GeAsTe (Pnna) by r2SCAN with spin–orbit coupling → valence spin splitting 0.00 meV, valence spin splitting coefficient α 0.00 eV Å, conduction spin splitting 0.00 meV, conduction spin splitting coefficient α 0.00 eV Å
wurtzite CdO (P63mc) by DFT (r2SCAN) → volume 16 Å³ per atom [experiment: CdO (Fm-3m): volume = 12.94 Å³/atom (diffraction)]
KAgTiBr6 (P-31c) by r2SCAN+rVV10 → distance to the next valence band 0.00 eV
liberite (lithium beryllium silicate) by DFT (r2SCAN) → energy above hull 0.0 meV/atom, cohesive energy 5.70 eV/atom, density 2.72 g/cm³ [experiment: density = 2.69 g/cm³ (liberite, from X-ray cell)]
monoclinic gallium(II) sulfide (C2/m, No. 12) by r2SCAN+D3(BJ) → formation energy -0.8 eV per atom [experiment: GaS (P63/mmc): formation enthalpy = -196 kJ/mol]
monoclinic ordered Al$_2$S$_{1.5}$SeTe$_{0.5}$ (Cm, No. 8) by MVS → density of states within about 0.2 eV of the Fermi level 0.095 states/eV per atom
Ti3Ni2In3 (P-62m) by DFT (r2SCAN) → net magnetic moment 0.2 μB per atom
VSnS3Se (Ima2) by DFT-PBEsol → longest distance from Se to its first shell of neighbours 2.917 Å
Hf9Mo4B (P63/mmc) by DFT (r2SCAN) → density 12.45 g/cm³, energy above competing phases -8 meV/atom, cohesive energy 6.38 eV/atom, states at Fermi level 0.57 per eV per atom
triclinic Lu$_3$Y$_{13}$O$_{24}$ (P1, No. 1) by DFT (r2SCAN) → energy above hull 2 meV/atom, cohesive energy 7.24 eV/atom, density 5.82 g/cm³
trigonal V$_2$Cr$_3$Si (P$\bar{3}$m1, No. 164) by DFT (r2SCAN) → formation energy -0.2 eV per atom
monoclinic Fr$_2$Hg$_2$F$_7$ (C2/m, No. 12) by DFT (r2SCAN) → volume 21 Å³ per atom
tetragonal In$_2$GeSe (I$\bar{4}$2d, No. 122) by r2SCAN+rVV10 → elongation of the equilibrium shape 1.11, flatness of the equilibrium shape 1, share of the equilibrium shape on its main form of face 42 %, mean surface energy of the equilibrium shape 0.641 J/m², formation energy of a 5 nm particle -0.165 eV per atom, sphericity of the equilibrium shape 0.95
tetragonal gold difluoride (I4/mcm, No. 140) by hybrid DFT (HSE06) → theoretical band gap 1.9 eV
monoclinic Na$_2$AgGdBr$_6$ (C2, No. 5) by r2SCAN+rVV10 → volume 29 Å³ per atom
A-type Pr2O3 (P-3m1), electrons by hybrid DFT (HSE06) → Seebeck coefficient at 900 K (doping 1e+18 per cm³) -701 μV/K, Seebeck coefficient at 900 K (doping 1e+19 per cm³) -503 μV/K, Seebeck coefficient at 900 K (doping 1e+20 per cm³) -311 μV/K, Seebeck coefficient at 900 K (doping 1e+21 per cm³) -158 μV/K
monoclinic InSb$_2$S$_4$Cl (C2/m, No. 12), Sn substitutional on In by r2SCAN+rVV10 with HSE06 band edges → unpaired electrons (charge +1) 0.00, unpaired electrons (charge 0) 1, unpaired electrons (charge -1) 0.00
tetragonal ordered RbI$_{0.25}$Br$_{0.75}$ (I4/mmm, No. 139) by r2SCAN+rVV10 → distance to the next valence band 0.00 eV
monoclinic Au$_3$AlSn (C2/m, No. 12) by DFT (r2SCAN) → states at Fermi level with spin-orbit coupling 0.36 per eV per atom
monoclinic NiZn (C2/m, No. 12) by DFT (r2SCAN) → volume 12 Å³ per atom [experiment: NiZn (Pm-3m): volume = 12.30 Å³/atom (diffraction)]
monoclinic K$_2$MgNpTe$_4$ (P2/m, No. 10) by r2SCAN+rVV10 → cohesive energy 3.52 eV/atom, density 5.16 g/cm³, formation energy with spin-orbit coupling -1.189 eV/atom
orthorhombic La$_4$RuZn (Cmmm, No. 65) by DFT (r2SCAN) → formation energy -0.1 eV per atom
monoclinic Li$_2$Ba$_2$ThS$_5$ (C2/m, No. 12) by r2SCAN+rVV10 → elastic constant (C11) 67.4 GPa, elastic constant (C12) 34.9 GPa, elastic constant (C13) 27.7 GPa, elastic constant (C22) 105 GPa, elastic constant (C23) 28.9 GPa, elastic constant (C33) 60.6 GPa
interface of PbHf$_{0.25}$Sn$_{0.75}$O$_3$ with PbSnO$_3$ grown on PbHf$_{0.25}$Sn$_{0.75}$O$_3$(001) by a dielectric-dependent hybrid with spin–orbit coupling (remark: this method failed a lab check: barrier for electrons) → electron barrier from the first layer into the second -0.805 eV